First-principles data

Compound & Symmetry & Case & experimental value & Theory & Remark & Result \\
\hline
Heusler Co2MnSn(100) with a rock-salt ThSe(100) overlayer & - & - & - & r2SCAN+rVV10 & - & work of separation 2.22 J/m²; shortest distance across 2.76 Å; contact potential -1.62 eV \\
TlWCl6 & Cm & - & - & DFT (r2SCAN) & - & shear modulus 4 GPa; Young's modulus 10 GPa \\
Cu2AlBSe4 & I-4 & - & - & DD-RSH-CAM & - & calculated widest gap near the Fermi level 3.037 eV; calculated gap between filled and empty levels 3.037 eV \\
orthorhombic SmPtGe & Pmmn & - & - & DFT (r2SCAN) & - & plasma frequency 3.05 eV; rms Fermi velocity 4.87 ×10⁵ m/s; resistivity times mean free path 27.3 ×10⁻¹⁶ Ω m²; lowest plasma frequency 2.57 eV; highest plasma frequency 3.65 eV; resistivity times mean free path along best axis 19.5 ×10⁻¹⁶ Ω m² \\
Cs4Bi2CuCl12 & C2/m & - & - & hybrid DFT (HSE06) & - & sizes of the largest moments within atomic spheres (Cu) 0.64 μB \\
Hf2CoCu3Al2 & P3m1 & neutral Cu vacancy (next to 3 Al, 1 Co, 3 Cu and 4 Hf), 32-atom cell & - & optB88-vdW & - & density of states within about 0.4 eV of the Fermi level 0.565 states/eV per atom \\
tetragonal cerium tantalate & I41/a & - & CeTaO4 (P21/c): volume 13.36 Å³/atom (diffraction) & r2SCAN+U & - & volume 13.8 Å³ per atom \\
rhombohedral CsTl2PBr6 & R3m & - & - & hybrid DFT (HSE06) & - & calculated band gap 2.90 eV \\
monoclinic U4Pt11Ga20 & C2/m & - & - & DFT (r2SCAN) & - & sizes of spin moments (with spin-orbit coupling, U) 2.19 μB \\
orthorhombic CsRb3Pt2Sb4 & Amm2 & - & - & DFT (r2SCAN) & - & volume 37.2 Å³ per atom \\
orthorhombic LaInSnGe & Pmmm & - & - & DFT (r2SCAN) & - & resistivity times mean free path along worst axis 12.7 ×10⁻¹⁶ Ω m² \\
monoclinic Y2Co2B2C & C2/m & - & - & DFT (r2SCAN) & - & mean Bader basin volume (Y) 14.2 Å³; mean Bader basin volume (Co) 12.1 Å³; mean Bader basin volume (B) 13.5 Å³; mean Bader basin volume (C) 12.1 Å³ \\
orthorhombic SiH4Se & Amm2 & - & - & r2SCAN+rVV10 & - & energy above hull 18 meV/atom; cohesive energy 2.93 eV/atom; density 1.94 g/cm³ \\
monoclinic Tl2Nb4O11 & C2 & - & - & r2SCAN+rVV10 & - & shear modulus 30 GPa; Young's modulus 79 GPa \\
cubic calcium dodecaboride & Fm-3m & - & - & DFT (r2SCAN) & - & nearest neighbours (B–B) 1.74 Å; nearest neighbours (Ca–B) 2.79 Å \\
orthorhombic Cs2LiInSb2 & Ibam & - & - & hybrid DFT (HSE06) & - & calculated least direct gap 1.13 eV; calculated band gap with spin-orbit coupling 0.83 eV; calculated least direct gap with spin-orbit coupling 0.94 eV \\
Ba2Ag(BO3)2 & C2/m & - & - & DFT (r2SCAN) & - & elastic constant (C46) -3.1 GPa \\
tetragonal FeCoIr2 & P4/mmm & - & - & DFT (r2SCAN) & - & sizes of spin moments (with spin-orbit coupling, Fe) 3.18 μB; sizes of spin moments (with spin-orbit coupling, Co) 2.04 μB \\
Y5Mg & P-6m2 & - & - & hybrid DFT (HSE06) & - & density of states within about 0.2 eV of the Fermi level 1.326 states/eV per atom; shear modulus (Hill average) 15.75 GPa; Young's modulus (Hill average) 41.48 GPa; elastic constant C11 55.17 GPa; elastic constant C12 29.42 GPa; elastic constant C13 25.80 GPa \\
Cd2Sb2O7 & Fd-3m & - & - & DFT (r2SCAN) & - & vibrational free energy (50 K) 65 meV/atom; vibrational free energy (100 K) 63 meV/atom; vibrational free energy (200 K) 53 meV/atom; vibrational free energy (298 K) 35 meV/atom; vibrational free energy (600 K) -55 meV/atom; vibrational free energy (1000 K) -231 meV/atom \\
SrCa3Te2S2 & Cmmm & -1.5% biaxial strain in the (001) plane & - & DFT (r2SCAN) & - & lattice constant a 8.536 Å; lattice constant b 12.25 Å; lattice constant c 4.374 Å; density 3.829 g/cm³; mean distance to the nearest neighbour 3.029 Å; shortest distance from Sr to its first shell of neighbours 3.099 Å \\
orthorhombic Au2ZnSiS4 & Pmn21 & -2.4% biaxial strain in the (001) plane & - & hybrid DFT (HSE06) & doubtful: two programs disagree under PBEsol & calculated smallest direct gap 2.514 eV \\
trigonal MgZnO2 & P3m1 & - & - & DFT (r2SCAN) & - & strongest Raman line 135 cm-1; strongest Raman line percent of area 31; strongest Raman line efficiency 17 ×10⁻⁹ per cm per sr; total Raman efficiency 53 ×10⁻⁹ per cm per sr; mean electronic permittivity 3.44 \\
dolomite-type MnSn(BO3)2 & - & - & - & r2SCAN+U & - & rms displacement along one axis at 298 K (Mn) 0.076 Å; rms displacement along one axis at 298 K (Sn) 0.059 Å; rms displacement along one axis at 298 K (B) 0.069 Å; rms displacement along one axis at 298 K (O) 0.077 Å \\